Computed values

tetragonal YRh2Ge2 (#139); PBE; computed energy band gap: 0.00 eV
cubic MgZrF6; r2SCAN; ε_inf: 1.96; wavenumber of the lowest optical phonon at the Γ point: -18 cm^-1; highest Γ-point phonon frequency including LO–TO splitting: 665 cm^-1
orthorhombic LaFe3Si2 (#74); PBE; mean atomic volume: 14.8 Å^3/atom
monoclinic PbCl4 (#14); PBE; ρ_calc: 3.47 g/cc; energy relative to competing phases: 101 meV per atom; E_coh: 2.35 eV/atom
trigonal Li3YBi2 (#164); r2SCAN; E_f: -0.81 eV/atom
tetragonal KCuTe2 (#129); r2SCAN; minimum principal-axis plasma energy ħω_p,min: 0.16 eV; solar absorptivity of a planar surface: 43 %; visible light transmission (VLT) at 200 nm film thickness: 5 %; second-highest principal plasma energy divided by the highest: 1; spectral reflectance at 555 nm: 44 %; plasmonic quality factor −ε1/ε2 at 555 nm: 0.05
orthorhombic ZrGeTe4 (#36); r²SCAN+rVV10 (remark: without LO-TO splitting); maximum zone-center phonon frequency (no LO-TO splitting): 239 cm^-1; vs experimental value: highest zone-centre phonon 240.8 cm⁻¹ (Raman)
tetragonal HgAu2O4 (#88); r2SCAN; net spin moment: 0.00 μB per atom
nickeline (NiAs) (P63/mmc), at 5 GPa; WC; computed energy band gap: 0.00 eV; vs experimental value: NiAs (niccolite, P63/mmc) at ambient pressure: band gap 0 eV (metallic, no gap)
monoclinic YbOsIrB2 (#15); r2SCAN; E_f: -0.64 eV/atom
tetragonal Be3As2 (#115); PBE; ρ_calc: 3.97 g/cc; E_coh: 3.51 eV/atom
tetragonal Ir5PtBe3 (#107); r2SCAN; ρ_calc: 18.17 g/cc; energy relative to competing phases: 26 meV per atom; E_coh: 6.29 eV/atom; N(EF): 0.46 per eV per atom